compound; symmetry; system; method; remark; result; experiment
kotoite (Mg3(BO3)2); -; -; r²SCAN; -; highest polar longitudinal frequency 1421 cm-1; -
Au6Zn5Ga; Cmmm; -; r²SCAN; -; "states at the Fermi level per eV per atom of its element (Au 5d) 0.059; states at the Fermi level per eV per atom of its element (Zn 3d) 0.005; states at the Fermi level per eV per atom of its element (Ga 4s) 0.12; states at the Fermi level per eV per atom of its element (Ga 4p) 0.33"; -
Sr3ZnON2; P4/mmm; -; r²SCAN; -; "electrons per atom (filled shells, Zn 3d) 9.9; band centre from the valence band top (filled shells, Zn 3d) -7.09 eV; electrons per atom (filled shells, O 2p) 5.4; band centre from the valence band top (filled shells, O 2p) -2.94 eV; electrons per atom (filled shells, N 2p) 4.8; band centre from the valence band top (filled shells, N 2p) -1.67 eV"; -
Pnma SrY2O4(001) on Pnma Ca2GeO4(100); -; -; r²SCAN+rVV10 with HSE06 band edges; -; "valence offset (film less substrate) 0.73 eV; conduction offset (film less substrate) 0.58 eV"; -
Y3ScO6; R-3; Sc on Y's site, in the growth that favours it most; r²SCAN with HSE06 band edges; further charges may be stable; formation energy with Fermi level at valence band top (charge -1) 6.22 eV; -
Ta2NiS5; Cmcm; -; HSE; -; "computed least direct gap 0.43 eV; computed band gap with spin-orbit coupling 0.44 eV; computed least direct gap with spin-orbit coupling 0.44 eV"; band gap = 0.27 eV (orthorhombic layered Cmcm, single crystal, infrared spectroscopy)
Pnma NiSi(001) on I-43d Bi4Ge3O12(100); -; -; r²SCAN+rVV10 with HSE06 band edges; this method failed a lab check: a barrier's change between two metals on one substrate; hole barrier 2.95 eV; -
Ba2In2Sn; C2/m; -; r²SCAN; -; states at the Fermi level 0.39 per eV per atom; -